Simulation summary

hybrid DFT (HSE06) predicts that Ni2AlSiGe2 (space group P1) (remark: doubtful: it includes the strain energy of another functional's geometry) has a formation energy of -0.35 eV atom⁻¹. AM05+SOC predicts that Ba2RuRhSn2 (space group P-4m2) (remark: doubtful: it includes the strain energy of another functional's geometry) has a formation energy of -0.43 eV atom⁻¹. DFT (r2SCAN) gives Zr5Ga2Si (space group I4/mcm) a formation energy of -0.62 eV atom⁻¹. PET-OMat-S (machine-learned potential) gives CsNa2SbSe4 (space group I-42m) a formation energy of -0.80 eV atom⁻¹. rev-vdW-DF2 predicts that B2 NiGa has a formation energy of -0.34 eV atom⁻¹. In experiments on it, the formation enthalpy is -89.81 kJ/mol (powder, 298 K, direct synthesis calorimetry). DFT (r2SCAN) gives Cu2NiSnO4 (space group C2/m) a formation energy of -1.17 eV atom⁻¹. revTPSS gives LaY2Al9 (space group R-3m) (remark: doubtful: it includes the strain energy of another functional's geometry) a formation energy of -0.42 eV atom⁻¹. DFT-PBEsol predicts that HgBi2F8 (space group C2/m) has a formation energy of -2.12 eV atom⁻¹. DFT (r2SCAN) gives HfTa4Nb (space group P-3m1) a formation energy of 0.08 eV atom⁻¹. r²SCAN+U gives Zr2W2O7 (space group Fd-3m) a formation energy of -2.76 eV atom⁻¹. DFT (r2SCAN) predicts that IrPdPt6 (space group P4/mmm) has a formation energy of 0.02 eV atom⁻¹. DFT (r2SCAN) gives TiRh2Ga (space group P4/mmm) a formation energy of -0.81 eV atom⁻¹. DFT (r2SCAN) predicts that YScMg2Ag4 (space group R-3m) has a formation energy of -0.27 eV atom⁻¹. SCAN predicts that hexagonal MnPtGa (space group P63/mmc) has a formation energy of -0.69 eV atom⁻¹. RPA@PBEsol gives Co6N (space group P-31m) (spins ferromagnetic) (remark: doubtful: it includes the strain energy of another functional's geometry) a formation energy of 0.14 eV atom⁻¹. r²SCANh predicts that In8Al24SbP31 (space group R3m) has a formation energy of -0.65 eV atom⁻¹. OFR2 predicts that Cd3Zn3S4Te2 (space group P3m1) has a formation energy of -0.66 eV atom⁻¹. DFT (r2SCAN) gives La2AgSn (space group P21/m) a formation energy of -0.61 eV atom⁻¹. DFT-PBEsol predicts that CaLaAuCd (space group F-43m) has a formation energy of -0.55 eV atom⁻¹. DFT-PBE predicts that filled skutterudite CeRu4Sb12 has a formation energy of -0.32 eV atom⁻¹. SevenNet-0 (machine-learned potential) predicts that Ta3NbMo2 (space group P4/mmm) has a formation energy of -0.22 eV atom⁻¹. r²SCAN+rVV10 gives Li2YPuTe4 (space group P2/m) a formation energy of -1.42 eV atom⁻¹. DFT (r2SCAN) predicts that Nb3CrGa2C2 (space group P3m1) has a formation energy of -0.46 eV atom⁻¹. DFT (r2SCAN) predicts that V9Fe3Ga4 (space group Pm) has a formation energy of -0.20 eV atom⁻¹.